Calculated properties

[optB88-vdW] A15 IrTi3: calculated band gap Eg = 0.00 eV [experiment: band gap 0 eV (a metal, no gap)]
[r2SCAN] tetragonal Al2Cu2IrPtTi2 [P-4m2]: calculated band gap Eg = 0.00 eV
[HSE06] tetragonal CsCuTe2Zn [I-4m2]: calculated band gap Eg = 1.71 eV
[HSE06] orthorhombic CuSeTe [Pnma]: calculated band gap Eg = 0.00 eV [experiment: CuSeTe (phase not stated): band gap 0 eV (a metal, no gap)]
[HSE06] monoclinic CaLa2MoO6 [P21/c]: calculated band gap Eg = 1.91 eV
[r2SCAN+rVV10] tetragonal HgLi2Se4Si [I-42m]: calculated band gap Eg = 1.64 eV
[HSE06] rhombohedral IrSrZn2 [R3m], (0001) biaxial strain, ε = -1.5%: calculated band gap Eg = 0.00 eV
[HSE06] cubic Cu4InSn [F-43m], lattice parameters set to AgCu4Sn values: calculated band gap Eg = 0.00 eV